Computed values

At the DFT-r2SCAN level, scheelite-type YVO4 shows an entropy of lattice vibrations at 50 K of 4.8 J/(mol K), an entropy of lattice vibrations at 100 K of 23.4 J/(mol K), an entropy of lattice vibrations at 200 K of 69.0 J/(mol K), an entropy of lattice vibrations at 298 K of 108.6 J/(mol K), an entropy of lattice vibrations at 600 K of 196.2 J/(mol K) and an entropy of lattice vibrations at 1000 K of 268.2 J/(mol K).
According to r2SCAN+rVV10, As2Te5 [C2/m] has an entropy of lattice vibrations at 50 K of 70.0 J/(mol K), an entropy of lattice vibrations at 100 K of 153.3 J/(mol K), an entropy of lattice vibrations at 200 K of 261.8 J/(mol K), an entropy of lattice vibrations at 298 K of 328.3 J/(mol K), an entropy of lattice vibrations at 600 K of 448.7 J/(mol K) and an entropy of lattice vibrations at 1000 K of 537.6 J/(mol K).
At the r2SCAN+rVV10 level, Cs5Nb2S4Cl9 [Immm] shows an entropy of lattice vibrations at 50 K of 136 J/(mol K), an entropy of lattice vibrations at 100 K of 316 J/(mol K), an entropy of lattice vibrations at 200 K of 584 J/(mol K), an entropy of lattice vibrations at 298 K of 764 J/(mol K), an entropy of lattice vibrations at 600 K of 1098 J/(mol K) and an entropy of lattice vibrations at 1000 K of 1350 J/(mol K).
At the DFT-r2SCAN level, CaMgNiH4 [P2_13] shows an entropy of lattice vibrations at 50 K of 7.7 J/(mol K), an entropy of lattice vibrations at 100 K of 29.4 J/(mol K), an entropy of lattice vibrations at 200 K of 70.7 J/(mol K), an entropy of lattice vibrations at 298 K of 105.7 J/(mol K), an entropy of lattice vibrations at 600 K of 189.0 J/(mol K) and an entropy of lattice vibrations at 1000 K of 264.6 J/(mol K).
According to r2SCAN+U, MnFeGaO4 [Imma] has an entropy of lattice vibrations at 50 K of 4.9 J/(mol K), an entropy of lattice vibrations at 100 K of 25.2 J/(mol K), an entropy of lattice vibrations at 200 K of 79.1 J/(mol K), an entropy of lattice vibrations at 298 K of 127.4 J/(mol K), an entropy of lattice vibrations at 600 K of 233.1 J/(mol K) and an entropy of lattice vibrations at 1000 K of 318.5 J/(mol K).
At the r2SCAN+rVV10 level, B2H6 [P2_1/c] shows an entropy of lattice vibrations at 50 K of 10.4 J/(mol K), an entropy of lattice vibrations at 100 K of 31.2 J/(mol K), an entropy of lattice vibrations at 200 K of 64.0 J/(mol K), an entropy of lattice vibrations at 298 K of 88.8 J/(mol K), an entropy of lattice vibrations at 600 K of 153.6 J/(mol K) and an entropy of lattice vibrations at 1000 K of 221.6 J/(mol K).
According to DFT-r2SCAN, La4MnOS6 [P6_3mc] has an entropy of lattice vibrations at 50 K of 53 J/(mol K), an entropy of lattice vibrations at 100 K of 143 J/(mol K), an entropy of lattice vibrations at 200 K of 295 J/(mol K), an entropy of lattice vibrations at 298 K of 402 J/(mol K), an entropy of lattice vibrations at 600 K of 602 J/(mol K) and an entropy of lattice vibrations at 1000 K of 754 J/(mol K).
At the DFT-r2SCAN level, SnP2O7 [P2_1/c] shows an entropy of lattice vibrations at 100 K of 38 J/(mol K), an entropy of lattice vibrations at 200 K of 100 J/(mol K), an entropy of lattice vibrations at 298 K of 155 J/(mol K), an entropy of lattice vibrations at 600 K of 285 J/(mol K) and an entropy of lattice vibrations at 1000 K of 399 J/(mol K).
When CH2N4 (P1) is measured, the standard entropy is 96.39 J/(mol K) (298.15 K, vacuum adiabatic calorimetry from 5 K). According to r2SCAN+rVV10, CH2N4 [P1] has an entropy of lattice vibrations at 50 K of 13.3 J/(mol K), an entropy of lattice vibrations at 100 K of 34.3 J/(mol K), an entropy of lattice vibrations at 200 K of 65.1 J/(mol K), an entropy of lattice vibrations at 298 K of 88.2 J/(mol K), an entropy of lattice vibrations at 600 K of 149.8 J/(mol K) and an entropy of lattice vibrations at 1000 K of 215.6 J/(mol K).
At the DFT-r2SCAN level, Rb2NaRhH6 [P-3m1] shows an entropy of lattice vibrations at 50 K of 38 J/(mol K), an entropy of lattice vibrations at 100 K of 87 J/(mol K), an entropy of lattice vibrations at 200 K of 154 J/(mol K), an entropy of lattice vibrations at 298 K of 204 J/(mol K), an entropy of lattice vibrations at 600 K of 320 J/(mol K) and an entropy of lattice vibrations at 1000 K of 426 J/(mol K).
According to r2SCAN+rVV10, TaSe2 [P-6m2] has an entropy of lattice vibrations at 50 K of 10.8 J/(mol K), an entropy of lattice vibrations at 100 K of 34.5 J/(mol K), an entropy of lattice vibrations at 200 K of 74.7 J/(mol K), an entropy of lattice vibrations at 298 K of 102.3 J/(mol K), an entropy of lattice vibrations at 600 K of 153.0 J/(mol K) and an entropy of lattice vibrations at 1000 K of 190.8 J/(mol K).
At the DFT-r2SCAN level, YAgS2 [P3m1] shows an entropy of lattice vibrations at 50 K of 24.8 J/(mol K), an entropy of lattice vibrations at 100 K of 58.0 J/(mol K), an entropy of lattice vibrations at 200 K of 110.4 J/(mol K), an entropy of lattice vibrations at 298 K of 146.4 J/(mol K), an entropy of lattice vibrations at 600 K of 213.6 J/(mol K) and an entropy of lattice vibrations at 1000 K of 264.0 J/(mol K).
According to DFT-r2SCAN, Co2MnGe [Fm-3m] has an entropy of lattice vibrations at 50 K of 3.6 J/(mol K), an entropy of lattice vibrations at 100 K of 23.2 J/(mol K), an entropy of lattice vibrations at 200 K of 68.8 J/(mol K), an entropy of lattice vibrations at 298 K of 103.6 J/(mol K), an entropy of lattice vibrations at 600 K of 169.6 J/(mol K) and an entropy of lattice vibrations at 1000 K of 220.0 J/(mol K).
At the DFT-r2SCAN level, Sr3Ga3Ge2TaO14 [P321] shows an entropy of lattice vibrations at 50 K of 39 J/(mol K), an entropy of lattice vibrations at 100 K of 138 J/(mol K), an entropy of lattice vibrations at 200 K of 329 J/(mol K), an entropy of lattice vibrations at 298 K of 488 J/(mol K), an entropy of lattice vibrations at 600 K of 828 J/(mol K) and an entropy of lattice vibrations at 1000 K of 1106 J/(mol K).
At the r2SCAN+rVV10 level, ordered Mg0.125Cd0.875Te [F-43m] shows an entropy of lattice vibrations at 50 K of 20.6 J/(mol K), an entropy of lattice vibrations at 100 K of 43.4 J/(mol K), an entropy of lattice vibrations at 200 K of 73.8 J/(mol K), an entropy of lattice vibrations at 298 K of 92.8 J/(mol K), an entropy of lattice vibrations at 600 K of 127.2 J/(mol K) and an entropy of lattice vibrations at 1000 K of 152.6 J/(mol K).
At the r2SCAN+rVV10 level, MnGaAlSe4 [I-4] shows an entropy of lattice vibrations at 50 K of 32.2 J/(mol K), an entropy of lattice vibrations at 100 K of 88.2 J/(mol K), an entropy of lattice vibrations at 200 K of 177.8 J/(mol K), an entropy of lattice vibrations at 298 K of 240.1 J/(mol K), an entropy of lattice vibrations at 600 K of 357.0 J/(mol K) and an entropy of lattice vibrations at 1000 K of 445.2 J/(mol K).